DFT results

BaPdCuSn2 (space group P4/nmm) | DFT (r2SCAN) | nearest neighbours (Cu–Sn): 2.67 Å | nearest neighbours (Pd–Sn): 2.73 Å | nearest neighbours (Ba–Cu): 3.54 Å
ordered ZnSe0.75S0.25 (space group P-43m), S vacancy defect (Vac_S) | r2SCAN with HSE06 band edges (remark: further charges may be stable) | transition level above valence band (+2/0): 1.50 eV | transition level below conduction band (+2/0): 1.09 eV | transition level above valence band (0/-2): 2.40 eV | transition level below conduction band (0/-2): 0.18 eV
Cu2NiSnO4 (space group P2/m), at 600 K | r2SCAN+U | median free path (heat carriers): 61 nm | median speed (heat carriers): 3.1 km/s | median lifetime (heat carriers): 19 ps
In4GaAs2N3 (space group C2/m) | PET-MAD-S 1.6 (machine-learned potential) | volume: 16.6 Å³/atom
Tl4HfS4 (space group P-1) | r2SCAN+rVV10 shifted to the HSE06 gap | refractive index at 589 nm (at 3° from c): 3.42 | refractive index at 589 nm (at 21° from a): 3.50 | refractive index at 589 nm (at 16° from b): 3.52
CaSc2Se4 (space group Fd-3m) | r2SCAN+rVV10 | formation energy: -1.97 eV/atom
Ba2Pt2Al (space group C2/c) | DFT (r2SCAN) | field gradient Vzz (Ba): -14.3 ×10²¹ V/m² | field gradient's asymmetry (Ba): 0.94 | quadrupole coupling size (Ba): 81.3 MHz | highest NQR line (Ba): 46.3 MHz | field gradient Vzz (Al): -1.42 ×10²¹ V/m² | field gradient's asymmetry (Al): 0.65
anticotunnite dilithium oxide | rigid-ion Morse (force field) | volume: 7.8 Å³/atom; vs experiment: Li2O (Fm-3m): volume = 8.18 Å³/atom (diffraction)
CuAsCl (space group R-3m) | hybrid DFT (HSE06) | computed least direct gap: 0.83 eV | computed band gap with spin-orbit coupling: 0.82 eV | computed least direct gap with spin-orbit coupling: 0.82 eV
BaBe2Cl6 (space group C2/c) | r2SCAN+rVV10 | electron mass (along b): 1.8 m_e | electron mass (along c): 1.9 m_e | electron mass (normal to the bc plane): 2.7 m_e
BaSrAuZn (space group Amm2) | DFT (r2SCAN) | unscreened plasma energy of free electrons: 3.32 eV | least unscreened plasma energy over polarisations: 2.26 eV | lowest plasmon: 7.55 eV | plasmonic quality −ε1/ε2 at 633 nm: 0.88 | sunlight absorbed by an opaque piece: 37 % | daylight through a 10 nm film: 49 %
ordered SrTe0.5Se0.5 (space group R-3m), at 300 K | r2SCAN+rVV10 | frequency below which heat is carried (50%): 63 cm-1 | frequency below which heat is carried (90%): 114 cm-1
YTeO3(NO3) (space group Cmce) | r2SCAN+rVV10 shifted to the HSE06 gap | refractive index at long wavelengths: 1.84 | electronic permittivity: 3.38 | refractive index at 589 nm: 1.88 | birefringence at long wavelengths: 0.095 | birefringence at 589 nm: 0.103 | Abbe number: 32
La4AuAsS2 (space group P2/m) | r2SCAN+rVV10 | permittivity at 633 nm (ε1): 0.01 | permittivity at 633 nm (ε2): 3.9
C11H12N2O2 (space group P-1) | r2SCAN+rVV10 shifted to the HSE06 gap | refractive index at 589 nm (at 37° from a): 1.62 | refractive index at 589 nm (at 30° from c): 1.83 | refractive index at 589 nm (at 43° from b): 1.98
SrAgZnGa (space group Cm) | DFT-PBEsol (remark: doubtful: it relaxed to a cell whose proportions differ from the given one's by over 8%) | volume: 23.1 Å³/atom
FeCo14Ir (space group Amm2), 193Ir Mössbauer spectrum | DFT (r2SCAN) | isomer shift against Ir metal (Ir): 1.27 mm/s
K2Sn2S5 (space group C2/c), on the r2SCAN+rVV10 structure | PBE0 | computed least direct gap: 3.28 eV
LaAlTeSe (space group Pm), 3 + 3 superlattice | hybrid DFT (HSE06) | computed band gap: 0.72 eV
Na3Ce2ScS6 (space group C2/m) | DFT (r2SCAN) | volume: 23.4 Å³/atom
Zr2VC (space group P63/mmc) | DFT-PBEsol | net magnetic moment: 0.27 μB/atom
Nb3V2Ge (space group Cmmm) | revTPSS (remark: doubtful: it includes the strain energy of another functional's geometry) | energy of mixing from V5Ge and Nb5Ge in the Cmmm structure: 45.03 meV/atom
CdFe2F6 (space group P42/mnm) | r2SCAN+U | electron density of states mass: 0.51 m_e | effective density of conduction states at 300 K: 9.2e+18 per cm³ | distance to the next conduction band of its spin: 1.43 eV | hole mass: 24 m_e | hole density of states mass: 16 m_e | effective density of valence states at 300 K: 1.7e+21 per cm³
Ni2TaGa (space group P63/mmc) | DFT (r2SCAN) | states at Fermi level with spin-orbit coupling: 0.59 per eV per atom
europium(II) tungstate (space group I41/a) | r2SCANh | formation energy: -2.84 eV/atom
Li3PmSm2Te6 (space group C2/m) | r2SCAN+rVV10 | electron density of states mass: 1.0 m_e | effective density of conduction states at 300 K: 2.6e+19 per cm³ | distance to the next conduction band: 0.39 eV | hole mass: 0.53 m_e | hole density of states mass: 1.0 m_e | effective density of valence states at 300 K: 2.7e+19 per cm³
VRhIr6 (space group P4/mmm) | DFT (r2SCAN) | volume: 13.9 Å³/atom
YbPt(CO3)2 (space group P-1) | DFT (r2SCAN) | net magnetic moment: 0.00 μB/atom
Ni3CN (space group Cmcm) | DFT-PBEsol | volume: 8.5 Å³/atom
Ba2Ag3Ga (space group Imm2) | r2SCAN+rVV10 | largest atomic moment: 0.10 μB | magnetisation: 0.04 T | size of the spin polarisation at Fermi level: 14 %
U3Ta2NbC6 (space group C2/m) | DFT (r2SCAN) | band centre from the Fermi level (filled shells, C 2p): -3.32 eV
Sc6Ge2BiSe3 (space group C2/m) | DFT (r2SCAN) | shear modulus: 49.2 GPa | Young's modulus: 121 GPa | Poisson ratio: 0.23 | density: 5.44 g/cm³ | hydrostatic bulk modulus: 76.3 GPa | universal anisotropy index: 0.30